In experiments on BaGe2 (I41/amd), the volume is 27.76 Å³/atom (diffraction). According to HSE06+D3, ThSi2-type BaGe2 (I41/amd) has a volume per atom of 27 Å³/atom. At the r2SCAN+U+rVV10 level, monoclinic CoBr2·2H2O (C2/m) shows an O–H nearest-neighbor distance of 0.97 Å, a Co–O nearest-neighbor distance of 2.02 Å and a H–Br nearest-neighbor distance of 2.34 Å. At the r2SCAN meta-GGA level, Ni2CoAl (I4/mmm) shows a Co NQCC (absolute value) of 31.5 MHz, a highest zero-field quadrupole resonance frequency of the Co nuclei of 6.75 MHz, an electric field gradient Vzz at Al of -0.06 ×10²¹ V/m², a η of the EFG at Al of 0.00, an Al NQCC (absolute value) of 0.220 MHz and a highest zero-field quadrupole resonance frequency of the Al nuclei of 0.066 MHz. At the r2SCAN meta-GGA level, trigonal Fe2Pd (P-3m1) shows a total magnetic moment per atom of 2.1 Bohr magnetons per atom. According to r2SCAN meta-GGA, NiGe in contact with Ga2AsSb (001) has an interfacial energy of 0.98 J/m². At the r2SCAN meta-GGA level, a potassium interstitial in melt-quenched amorphous HfO2 (site average, Fermi energy at the valence-band edge, relative to body-centred cubic potassium) (remark: the same calculation in HSE06 failed its lab check; a learned potential made the glass) shows a defect formation energy E_f in the +1 charge state of -2.86 eV and a defect formation energy E_f in the 0 charge state of 1.13 eV. At the r2SCAN+rVV10 level, monoclinic Rb2Au2PaTe4 (C2/m) shows an Au–Te nearest-neighbor distance of 2.69 Å, a Pa–Te nearest-neighbor distance of 3.14 Å and a Rb–Te nearest-neighbor distance of 3.68 Å. At the r2SCAN meta-GGA level, monoclinic K2Ti(O2)F4·H2O (P2_1/c) shows an energy offset between the first and second valence bands of 0.00 eV. At the r2SCAN + spin-orbit coupling level, holes in Ba2B10O17 (P-1) (remark: The holes are so heavy that they may hop rather than move in bands, which the calculation assumes) shows a (PF/τ)_max (300 K) of 3.9 ×10¹⁰ W/(m K² s), a (PF/τ)_max (600 K) of 4.3 ×10¹⁰ W/(m K² s) and a (PF/τ)_max (900 K) of 4.1 ×10¹⁰ W/(m K² s). At the r2SCAN with HSE06 band edges level, Mg on La's site in BaLa2PtO5 (P4/mbm) (remark: further charges may be stable) shows a zero-phonon line for electron capture in charge state 0 of 3.10 eV, an E_rel (e⁻ capture at q = 0) of 0.64 eV, an average phonon energy for electron capture in charge state 0 of 69 meV, a lower bound on the electron–phonon coupling strength (Huang–Rhys S) for electron capture at defect charge 0 of 9.3, a classical barrier for nonradiative electron capture in the 0 charge state of 2.35 eV and a free-to-bound emission peak (radiative electron capture, initial q = 0) of 2.46 eV. At the r2SCAN+rVV10 shifted to the HSE06 gap level, C8H14 (P21/c) shows an index of refraction along c at a wavelength of 589 nm of 1.58, a refractive index at 589 nm for light polarized along b of 1.62 and a n(589 nm) for E ⊥ bc of 1.71. According to r2SCAN meta-GGA, tetragonal Mg4IrIn3 (P4/mmm) has a Mg–Ir nearest-neighbor distance of 2.67 Å and a Mg–In nearest-neighbor distance of 3.15 Å.